Computed values

With r2SCAN+rVV10 with HSE06 band edges, we obtain for substitutional chlorine on the sulfur site in beta-GeS2 in P21/c (Wyckoff position 4e (0.22, 0.04, 0.38), at the chemical potential limit most favorable to the defect) a midgap formation energy of 0.93 eV.
With r²SCAN, we obtain for tetragonal Ge2LaNiRh in I-4m2 a density of states at the Fermi energy of 0.51 per eV per atom.
With HSEsol+SOC, we obtain for cubic AgScZn2 in Fm-3m a theoretical bandgap energy of 0.00 eV.
Calculations on AlB2 in P6/mmm (+2.4% uniaxial strain along [11-20], other dimensions held) with HSE yield a theoretical bandgap energy of 0.00 eV.
With DD-RSH-CAM, we obtain for an oxygen interstitial in monoclinic CCuLiO3 in P21/c (remark: further charges may be stable) a trap level E_t − E_v (2−/−) of 3.84 eV and a trap depth E_c − E_t (2−/−) of 1.69 eV.
Calculations on TiIr2 in Immm with r²SCAN yield an enthalpy of formation of -0.55 eV atom⁻¹.
With r2SCAN+rVV10, we obtain for rhombohedral Cl3FrGe in R3m a specific heat at constant volume at 298 K of 0.299 kJ/(kg K).
Calculations on trigonal S in P3221 with r²SCAN yield a powder d_eff of 0.27 pm/V, a largest second-harmonic generation d coefficient for all-parallel polarisations of 0.39 pm/V and a Miller coefficient of 0.003 pm/V.
Calculations on monoclinic BiIr2SbTi2 in Pm with r²SCAN yield a distance to the convex hull of 40 meV per atom, a crystal binding energy relative to isolated atoms of 5.49 eV atom⁻¹, a density of 11.29 g/cm³ and a spin-orbit-corrected formation energy per atom of -0.710 eV atom⁻¹.
Calculations on cubic Cl6NpRb2 in Fm-3m with r2SCAN+rVV10 yield a distance to the convex hull of 6 meV per atom, a crystal binding energy relative to isolated atoms of 3.94 eV atom⁻¹, a density of 3.80 g/cm³ and a spin-orbit-corrected formation energy per atom of -2.328 eV atom⁻¹.
With r2SCAN+rVV10 shifted to the HSE06 gap, we obtain for triclinic C18H16CdN14O2 in P-1 an E_onset (direct absorption, α = 1/μm) of 4.04 eV, a theoretical optical absorption onset relative to E_g of 0.06 eV, an E_onset (direct absorption, α = 10/μm) of 4.17 eV, an optical absorption coefficient for vertical transitions at a wavelength of 589 nm of 0.00 per μm and an ideal solar cell efficiency for a 0.5 μm thick absorber with direct absorption only of 0.0 %.
With r2SCAN+U, we obtain for Fe2Mo3O8 in Cmc21 a theoretical bandgap energy of 1.56 eV. As measured, Fe2Mo3O8 (P63mc) has a band gap of 1.08 eV (300 K, ellipsometry).
With r²SCAN, we obtain for Sc3ZrCu4 in P4/mmm a L* (CIELAB colour) of 71, an a* (CIELAB colour) of 2, a b* coordinate in CIELAB colour space of 13 and a chroma C* of 13.
Calculations on a (110) slab of tetragonal AlFeSi in I4mm with r²SCAN yield a surface energy of 1.29 J m⁻².
With HSE, we obtain for tetragonal MgSe4SnZn in I-4 a theoretical smallest valence-to-conduction band separation at the same k-point of 2.19 eV, a theoretical band gap including spin-orbit coupling of 2.06 eV and a theoretical minimum direct band gap with spin-orbit coupling of 2.06 eV.
With r²SCAN, we obtain for monoclinic B8O in Pm a specific heat at constant volume at 298 K of 0.904 kJ/(kg K).
With optB88-vdW, we obtain for rhombohedral AuCs3K2Sb2 in R-3m a mean atomic volume of 41.7 A^3/atom.
Calculations on trigonal Al3AsNP in P3m1 (under 16 GPa pressure) with GGA-PBEsol yield a min. optical phonon freq. at Γ (imag. as negative) of 33.22 cm-1.
Calculations on NbRh3 in Pm-3m with r2SCAN+rVV10 yield a lattice constant a of 3.855 Å. Experimentally, it has a = 3.865 Å (L1_2).
With r2SCAN+rVV10, we obtain for tetragonal TaMoN(001)/tetragonal CdZnTe2(001) [zincblende (100)] a minimum interfacial distance of 2.02 Å and an interface dipole barrier of -0.77 eV.
With r²SCAN, we obtain for trigonal Ba2H6Mg in P-3m1 an E_onset (α = 10 μm⁻¹) of 4.159 eV, a reflectance (589 nm) of 14.04 %, a refractive index at 589 nm of 2.199, an Im(ñ) at 589 nm of 0.000, a refractive index at 193 nm of 1.939 and an Im(ñ) at 193 nm of 1.480.
With HSE06 with spin–orbit coupling, we obtain for holes in In3GaP4 in P-43m a 900 K Seebeck coefficient when doped to 1e+18 carriers per cubic centimeter of 688 uV/K, a 900 K Seebeck coefficient when doped to 1e+19 carriers per cubic centimeter of 490 uV/K, a 900 K Seebeck coefficient when doped to 1e+20 carriers per cubic centimeter of 296 uV/K and a 900 K Seebeck coefficient when doped to 1e+21 carriers per cubic centimeter of 123 uV/K.
Calculations on cubic GaAs(110) covered by trigonal CaMg2Bi2(0001), coincidence cell 3 with r2SCAN+rVV10 with HSE06 band edges yield a valence band offset E_v(CaMg2Bi2) − E_v(GaAs) of 1.05 eV and a conduction band offset E_c(CaMg2Bi2) − E_c(GaAs) of 0.318 eV.
Calculations on Ca2Zn3Ga4Sn in P-4m2 with HSE yield a density of states within about 0.4 eV of the Fermi energy of 0.198 states/eV per atom.
Calculations on Co at infinite dilution in orthorhombic Ag24CoSn7 in Imm2 with r²SCAN (remark: with the Co on Ag) yield an enthalpy of solution of the dopant of 0.95 eV, an enthalpy of solution of the dopant at saturation of 0.95 eV, a dopant relaxation volume of -5.7 Å³ and a solute-vacancy binding energy of 0.03 eV.
Calculations on amorphous Ge32As20Se28Te20 with r2SCAN+rVV10 (remark: a learned potential made the glass; this method failed its lab check; its conductivities tend to be low) yield a thermal conductivity at 300 K from Allen-Feldman theory of 0.151 W m-1 K-1 and a 300 K thermal diffusivity of 0.113 mm²/s.
Calculations on free carriers (electrons) in tetragonal BiSr2 in I4/mmm with r2SCAN with spin–orbit coupling (remark: The undoped crystal's own electrons and holes change the coefficient by 10 μV/K or more up to 10²⁰ per cm³ at 300 K, up to 10²¹ at 600 K and up to 10²¹ at 900 K, and the second set's often at heavier doping and lower temperature too. Those values, of which some even have their sign reversed, hang on the overlap, and on giving electrons and holes the same relaxation time. r2SCAN can close a real gap. HSE06 gives these bands no gap) yield a 600 K Seebeck coefficient when doped to 1e+18 carriers per cubic centimeter of 2 uV/K, a 600 K Seebeck coefficient when doped to 1e+19 carriers per cubic centimeter of 1 uV/K, a 600 K Seebeck coefficient when doped to 1e+20 carriers per cubic centimeter of -6 uV/K and a 600 K Seebeck coefficient when doped to 1e+21 carriers per cubic centimeter of -42 uV/K.
With r2SCAN+rVV10, we obtain for D019 CdMg3 a lattice constant a of 6.274 Å and a unit-cell edge length c of 4.964 Å. Experiment gives it a = 6.31, c = 5.08 Å (D0_19).
Calculations on a (111) slab of orthorhombic CuGe2Ni in Pmma (spin polarisation off) with r²SCAN yield a WF of 4.53 eV.
Calculations on tetragonal ScZr4 in I4/m with r²SCAN yield an ε_2^inter(3 eV) of 15 and an ε_2^inter(5 eV) of 6.0.
Calculations on LaRu2IrB2 in Cmmm with r²SCAN yield a volume-specific absorption cross-section σ_abs/V of a small sphere in H₂O (400–700 nm) of 12 μm²/μm³ and a volume-specific absorption cross-section σ_abs/V of a small sphere in H₂O (700–1350 nm) of 6.0 μm²/μm³.
With r2SCAN+rVV10, we obtain for P21/c ZrO2(110) on P63/mmc Ti(10-10), which rearranged (remark: an idealized interface; this method failed its lab check) an ion-clamped inverse interfacial capacitance C_i⁻¹ of -1.7 m²/F and an interface contribution to EOT (frozen ions) of -0.6 Å.